{"compound": "YSc5Pd4", "space_group": "P4/mmm", "method": "r2SCAN", "mean Bader basin volume (Y) [Å³]": 29.2, "mean Bader basin volume (Sc) [Å³]": 13.4, "mean Bader basin volume (Pd) [Å³]": 26.1}
{"compound": "Br6CuNp", "space_group": "No. 5", "system": "237Np Mössbauer resonance", "method": "r²SCAN+rVV10", "isomer shift against NpAl2 (Np) [mm/s]": -4}
{"compound": "BaCa2O3", "space_group": "P-3m1", "method": "HSE06", "electronic permittivity": 3.56, "refractive index": 1.89, "birefringence": 0.000, "reflectance below the gap": 0.094, "electronic polarisability [Å³ per formula unit]": 10.6}
{"compound": "DyNa3S6Tb2", "space_group": "No. 12", "method": "r²SCAN shifted to the HSE06 gap", "refractive index at long wavelengths": 2.22, "electronic permittivity": 4.93, "refractive index at 589 nm": 2.33, "birefringence at long wavelengths": 0.116, "birefringence at 589 nm": 0.144, "Abbe number": 15}
{"compound": "HfZrC2", "space_group": "P4/mmm", "method": "r2SCAN", "mean Bader charge (Hf) [e]": 2.06, "mean Bader charge (Zr) [e]": 2.01, "mean Bader charge (C) [e]": -2.03}
{"compound": "Rh7Ir2", "space_group": "P-3m1", "method": "vdW-DF-cx", "density [g/cm³]": 14.86, "energy above competing phases [meV/atom]": 8, "states at Fermi level [per eV per atom]": 1.16}
{"compound": "Al6Ru", "space_group": "No. 63", "system": "V_Ru^{0}, Ru-rich growth conditions", "method": "r2SCAN", "formation energy [eV]": 3.94}
{"compound": "Cu2La", "space_group": "No. 191", "method": "r2SCAN", "quadrupole coupling size (Cu) [MHz]": 31.8, "highest NQR line (Cu) [MHz]": 15.9}
{"compound": "TiGe2(010)/Ba3V2O8(0001) stack", "method": "r²SCAN+rVV10", "remark": "this method failed a lab check: work of separation", "work of separation [J/m²]": 0.311}
{"compound": "ordered Rb1.5K0.5ZnGe", "space_group": "No. 6", "system": "Cs_Rb (site 3 of 3), on 1 of 12 sublattice sites", "method": "GW (G₀W₀@r²SCAN)", "calculated widest gap near the Fermi level [eV]": 0.992, "calculated gap between filled and empty levels [eV]": 0.992}
{"compound": "Ni2PtV", "space_group": "No. 119", "method": "r2SCAN", "net magnetic moment [μB per atom]": 0.00}
{"compound": "ordered Mg0.5Zn0.5O", "space_group": "No. 160", "system": "+2.4% equibiaxial strain in (10-10)", "method": "evGW0@r²SCAN", "calculated band gap [eV]": 3.83, "lab value": "Mg0.5Zn0.5O (alloy, P63mc): band gap 4.5 eV (film)"}
{"compound": "Sc2AsPSe6Te2", "space_group": "P1", "method": "HLE16", "hole mass (harmonic mean over directions) [m_e]": 0.954}
{"compound": "As2CoEu", "space_group": "No. 63", "method": "r2SCAN", "field gradient Vzz (Eu) [×10²¹ V/m²]": -2.69, "field gradient's asymmetry (Eu)": 0.25, "quadrupole coupling size (Eu) [MHz]": 58.8, "highest NQR line (Eu) [MHz]": 17.4, "field gradient Vzz (Co) [×10²¹ V/m²]": -2.71, "field gradient's asymmetry (Co)": 0.25}
{"compound": "AgLa2Ni2", "space_group": "No. 127", "method": "r2SCAN", "width of hyperbolic range [eV]": 0.00, "mean interband ε2 from 800 to 2500 nm": 43}
{"compound": "CaGa6Pt4", "space_group": "No. 187", "method": "r2SCAN", "width of hyperbolic range [eV]": 0.00, "mean interband ε2 from 800 to 2500 nm": 55}
{"compound": "Co7Ni4Ru", "space_group": "No. 156", "method": "LDA", "remark": "doubtful: it includes the strain energy of another functional's geometry", "formation energy [eV per atom]": 0.06}
{"compound": "AlCrO6Pt", "space_group": "No. 102", "method": "r2SCAN", "rms displacement at 298 K (Pt, c) [Å]": 0.041, "rms displacement at 298 K (Pt, perpendicular to c) [Å]": 0.044, "rms displacement at 298 K (Al, c) [Å]": 0.053, "rms displacement at 298 K (Al, perpendicular to c) [Å]": 0.060, "rms displacement at 298 K (Cr, c) [Å]": 0.047, "rms displacement at 298 K (Cr, perpendicular to c) [Å]": 0.055}
{"compound": "TiCr3N4", "space_group": "Pm-3m", "method": "HSE06", "remark": "not the ground state", "density of states within about 0.4 eV of the Fermi level [states/eV per atom]": 0.141, "spin polarisation near the Fermi level [%]": -35.18, "highest zone-centre vibration of the computed cell [cm⁻¹]": 555.5, "largest spin moment on one atom [μB]": 2.472}
{"compound": "FeZr3F15", "space_group": "R-3c", "method": "r²SCAN+U shifted to the HSE06 gap", "onset of direct absorption at 1 per μm [eV]": 5.86, "calculated onset above band gap [eV]": 0.35, "onset of direct absorption at 10 per μm [eV]": 5.99, "direct absorption at 589 nm [per μm]": 0.00, "efficiency of an ideal solar cell 0.5 μm thick by direct absorption [%]": 0.0}
{"compound": "MoSiZr", "space_group": "No. 62", "method": "r2SCAN", "electron phonon coupling lambda": 0.36, "three lowest branches share of lambda [%]": 12, "superconducting temperature [K]": 0.17, "superconducting temperature anisotropic [K]": 0.19, "superconducting temperature by McMillan's formula [K]": 0.19, "superconducting temperature by Allen and Dynes formula [K]": 0.19}
{"compound": "lithium tetrafluoroantimonate", "space_group": "No. 198", "system": "hole transport", "method": "r²SCAN with spin–orbit coupling", "remark": "The holes are so heavy that they may hop rather than move in bands, which the calculation assumes", "Seebeck coefficient at 900 K (doping 1e+18 per cm³) [μV/K]": 850, "Seebeck coefficient at 900 K (doping 1e+19 per cm³) [μV/K]": 652, "Seebeck coefficient at 900 K (doping 1e+20 per cm³) [μV/K]": 453, "Seebeck coefficient at 900 K (doping 1e+21 per cm³) [μV/K]": 252}
{"compound": "Au4Bi3Ga3", "space_group": "No. 156", "system": "biaxially strained by +1% in the (0001) plane, cell otherwise fixed", "method": "MS-PBEl", "density of states within about 0.2 eV of the Fermi level [states/eV per atom]": 0.402}
{"compound": "Ag4In5", "space_group": "No. 12", "method": "r2SCAN", "nearest neighbours (Ag–In) [Å]": 2.83, "nearest neighbours (Ag–Ag) [Å]": 2.86}